First-principles data

AgGe2AsSe6 in C2/c
functional: r²SCAN+rVV10
mean phonon frequency (Ag): 76 cm-1
mean phonon frequency (Ge): 186 cm-1
mean phonon frequency (As): 140 cm-1
mean phonon frequency (Se): 135 cm-1

CoLuH3 in Cmcm
functional: DFT (r2SCAN)
energy above hull: 15 meV/atom
cohesive energy: 3.75 eV/atom
density: 9.13 g/cm³

GaLaOSe2 in Pca2_1
functional: r²SCAN+SOC
undoped Seebeck coefficient (900 K): 200 μV/K

SnFeRuZr in P-43m
functional: SevenNet-l3i5 (machine-learned potential)
transverse speed of sound in a polycrystal: 1.862 km/s
elastic Debye temperature: 247.2 K

AlZn5Ag2Mg2 in P4/mbm
functional: DFT (r2SCAN)
volume: 16.8 Å³ per atom

Al5CuAg2 in Cmmm
functional: EAM (force field)
remark: without LO-TO splitting
highest zone-center phonon: 300 cm⁻¹

Y2Ni2Ga7Ge in Amm2, double counting: fixed, bands: pbesol, kelvin: 600
functional: PBEsol+DMFT at 600 K with a fixed double counting, paramagnetic
paramagnet's gap by DMFT: 0.0 eV
mass enhancement by DMFT: 1.05
electronic heat capacity coefficient γ by DMFT, per formula unit: 8.3 mJ/(mol K²)
paramagnet's largest lasting local moment along one axis by DMFT: 0.02 μB
largest instantaneous local moment along one axis by DMFT: 0.99 μB

AuMgY4 in F-43m
functional: DFT (r2SCAN)
formation energy: -0.38 eV per atom

MnAg2KCl6 in P1
functional: r²SCAN+U+rVV10
plasma frequency: 0.68 eV
rms Fermi velocity: 1.68 ×10⁵ m/s
resistivity times mean free path: 192 ×10⁻¹⁶ Ω m²
lowest plasma frequency: 0.64 eV
highest plasma frequency: 0.73 eV
resistivity times mean free path along best axis: 171 ×10⁻¹⁶ Ω m²

ZrTiCSb in P-3m1
functional: DFT (r2SCAN)
colour CIELAB (L*): 77
colour CIELAB (a*): 1
colour CIELAB (b*): 9
colour CIELAB (C*): 9

CsCmO3 in Pm-3m
functional: hybrid DFT (HSE06)
computed gap of one spin: 5.67 eV

GaVTi2 in P4/mmm
functional: DFT (r2SCAN)
permittivity at 633 nm (ε1): 7.5
permittivity at 633 nm (ε2): 23

NiSrF5 in P2_1/c
functional: r²SCAN+U
mean field temperature: 171 K
Curie Weiss temperature: -177 K
magnon bandwidth: 88 meV
fastest magnon speed: 55 km/s
slowest magnon speed: 0.64 km/s

NiZrP in P-6m2
functional: DFT (LDA)
computed band gap: 0.00 eV

Bi2PdRuZr2 in I-42d
functional: DFT (r2SCAN)
highest phonon frequency: 232 cm-1
highest longitudinal phonon frequency at gamma: 231 cm-1
mean phonon frequency: 142 cm-1
Debye temperature of the mean phonon frequency: 273 K
widest phonon gap: 17 cm-1
zero point energy: 26.4 meV/atom

hydronium bisulfate in P2_1/c
functional: r²SCAN+rVV10
energy above hull: 0.0 meV/atom
cohesive energy: 3.88 eV/atom
density: 2.09 g/cm³

IrLa2Ca2 in P4/mmm
functional: optB88-vdW
formation energy: -0.35 eV per atom

Y3Mg3Rh2Pt in P-62m
functional: DFT (r2SCAN)
resistivity times mean free path along worst axis: 22.4 ×10⁻¹⁶ Ω m²

CoFe6 in R-3m, at a pressure of 3 GPa
functional: MEAM (force field)
volume: 11.5 Å³ per atom

PdGa in P213
functional: PET-OMATPES (a learned potential that was trained on r²SCAN), at its own relaxed structure and not DFT's
volume: 14.8 Å³ per atom
lab value: volume = 14.68 Å³/atom (295 K, diffraction)

CsRbHg2Cl6 in C2/c
functional: r²SCAN+rVV10
energy above hull: 81 meV/atom
cohesive energy: 2.50 eV/atom
density: 3.64 g/cm³
formation energy with spin-orbit coupling: -1.404 eV/atom

CaMgTe2 in P4/mmm
functional: PBEsol+D3(BJ)
remark: without LO-TO splitting
highest zone-center phonon: 220 cm⁻¹

C15 Mo2Hf
functional: r²SCAN0
formation energy: -0.16 eV per atom
lab value: formation enthalpy = -19.2 kJ/mol (powder, high-temperature direct synthesis calorimetry)

NbMgLaSrO6 in I-4
functional: DFT (r2SCAN)
remark: signs depend on the cell's orientation
second-harmonic coefficient (d31): -3.04 pm/V
second-harmonic coefficient (d14): 1.17 pm/V

AlGa4Zn3Y2 in P-4m2
functional: DFT (r2SCAN)
volume: 18.1 Å³ per atom

FeCaTl2Cl6 in P2_1/c
functional: r²SCAN+U+rVV10
formation energy: -1.66 eV per atom

V2LiNaO6 in C2/c
functional: DFT (r2SCAN)
electron density of states mass: 6.4 m_e
effective density of conduction states at 300 K: 4.1e+20 per cm³
distance to the next conduction band: 0.05 eV
hole mass: 12 m_e
hole density of states mass: 17 m_e
effective density of valence states at 300 K: 1.7e+21 per cm³

tetragonal SiS2 in I-42d, at 1.5 GPa
functional: HSE06+BSE
refractive index at 589 nm with excitons: 2.465

SrCdZn2In in Imm2
functional: hybrid DFT (HSE06)
density of states within about 0.2 eV of the Fermi level: 0.381 states/eV per atom

Ga2MnAsO8 in Cmmm
functional: r²SCAN+U
log moment slope with log volume: 1.00
hydrostatic bulk modulus: 202 GPa

C4H14CuK2N6O8 in P2_1/c
functional: r²SCAN+rVV10
energy above hull: 50 meV/atom
cohesive energy: 4.31 eV/atom
density: 2.08 g/cm³

La2CaSe4 in I-42d
functional: r²SCAN and r²SCAN+rVV10
remark: signs depend on the cell's orientation
Pockels coefficient (r41): -0.80 pm/V
Pockels coefficient (r63): -0.77 pm/V